DFT results

Q: What does r2SCAN give for V5Fe6Al (Immm, orthorhombic)?
A: The formation energy is -0.10 eV per atom.

Q: What does r2SCAN give for MgPd2Zn5 (Pbam)?
A: The field gradient Vzz (Mg) is 0.82 ×10²¹ V/m², the field gradient's asymmetry (Mg) is 0.06, the quadrupole coupling size (Mg) is 3.93 MHz, the highest NQR line (Mg) is 1.18 MHz, the field gradient Vzz (Pd) is -0.67 ×10²¹ V/m² and the field gradient's asymmetry (Pd) is 0.45.

Task: estimate the HSE06 result for cadmium-site lithium in MgCd3O4 (Pmmm, orthorhombic) (Wyckoff position 2t at (0.5, 0.5, 0.24)).
Answer: transition level above valence band (0/-1) 0.01 eV and transition level below conduction band (0/-1) 1.27 eV

Task: estimate the r2SCAN result for Sc3Ir2Cu (Cmmm, orthorhombic).
Answer: resistivity at 300 K 12.5 μΩ cm

Q: What does r2SCAN+D4 give for perovskite potassium trifluoromagnesate (Pm-3m, cubic)?
A: The isotropic shear modulus is 52.3 GPa, the isotropic Young's modulus is 129 GPa, the isotropic Poisson's ratio is 0.229, the elastic constant C11 is 152 GPa, the elastic constant C12 is 42.8 GPa and the elastic constant C13 is 42.8 GPa.
As measured, it has a shear modulus of 48.75 GPa (cubic perovskite, 293 K, Hill average of single-crystal elastic constants, ultrasonic pulse), a Poisson's ratio of 0.234 (cubic perovskite, 298 K, Hill average of single-crystal elastic constants, ultrasonic pulse), a C11 of 138.5 GPa (298 K, ultrasonic pulse superposition) and a C12 of 44.1 GPa (298 K, ultrasonic pulse superposition).

Q: What does r2SCAN give for Sc8Se3S4(010) surface (C2/m, monoclinic) (remark: on the Sc4SeS2 side of (010), next to Sc)?
A: The barrier to splitting adsorbed H2 in r2SCAN is 0.35 eV, the barrier to splitting gaseous H2 in r2SCAN is 0.147 eV, the energy of H2's fragments side by side in r2SCAN is -1.24 eV and the transition-state energy for splitting H2 in r2SCAN is 0.15 eV.

Task: estimate the r2SCAN result for Na8Cu5O10 (Cm, monoclinic).
Answer: rms displacement along one axis at 0 K (Na) 0.068 Å, rms displacement along one axis at 0 K (Cu) 0.041 Å and rms displacement along one axis at 0 K (O) 0.061 Å

Q: What does r2SCAN + SOC give for electrons as charge carriers in Pb2OF2 (P4_2/nmc, tetragonal)?
A: The Seebeck coefficient at 900 K (doping 1e+18 per cm³) is -579 μV/K, the Seebeck coefficient at 900 K (doping 1e+19 per cm³) is -382 μV/K, the Seebeck coefficient at 900 K (doping 1e+20 per cm³) is -194 μV/K and the Seebeck coefficient at 900 K (doping 1e+21 per cm³) is -62 μV/K.

Task: estimate the r2SCAN result for AgCuAl2O4 (P-6m2, hexagonal).
Answer: powder d 1.40 pm/V, largest d with pump and harmonic polarised alike 2.02 pm/V and Miller ratio 0.018 pm/V

Task: estimate the r2SCAN result for AgBi2F11 (Ibam).
Answer: mean Bader charge (Ag) 1.16 e, mean Bader charge (Bi) 2.94 e and mean Bader charge (F) -0.64 e

Task: estimate the vdW-DF-cx result for Ca3Mn2N4 (C2/m, monoclinic) (in the ferromagnetic phase) (remark: doubtful: it includes the strain energy of another functional's geometry).
Answer: formation energy -0.91 eV per atom

Q: What does r2SCAN give for YMo(BO3)2 (R-3, rhombohedral)?
A: The energy above competing phases is 52 meV/atom.

Task: estimate the r2SCAN+rVV10 result for CsNaThBr6 (P-31c).
Answer: quadrupole coupling size (Na) 0.042 MHz, highest NQR line (Na) 0.021 MHz, field gradient Vzz (Th) -4.91 ×10²¹ V/m², field gradient's asymmetry (Th) 0.00, quadrupole coupling size (Th) 369 MHz and highest NQR line (Th) 111 MHz

Task: estimate the HLE17 result for Si2SSe3 (C2/m, monoclinic) (C2/m ordering, 50% unlike pairs) (remark: doubtful).
Answer: hole mass (harmonic mean over directions) 2.212 m_e

Task: estimate the r2SCAN result for Nb6VW5 (Immm).
Answer: electrons per atom (filled shells, Nb 4d) 4.3, band centre from the Fermi level (filled shells, Nb 4d) -2.10 eV, electrons per atom (filled shells, V 3d) 3.8, band centre from the Fermi level (filled shells, V 3d) -1.43 eV, electrons per atom (filled shells, W 5d) 4.9 and band centre from the Fermi level (filled shells, W 5d) -2.00 eV

Q: What does PET-MAD-S 1.6 (machine-learned potential) give for Cs2FeCdC6N6 (Fm-3m, cubic)?
A: The volume is 19.2 Å³ per atom.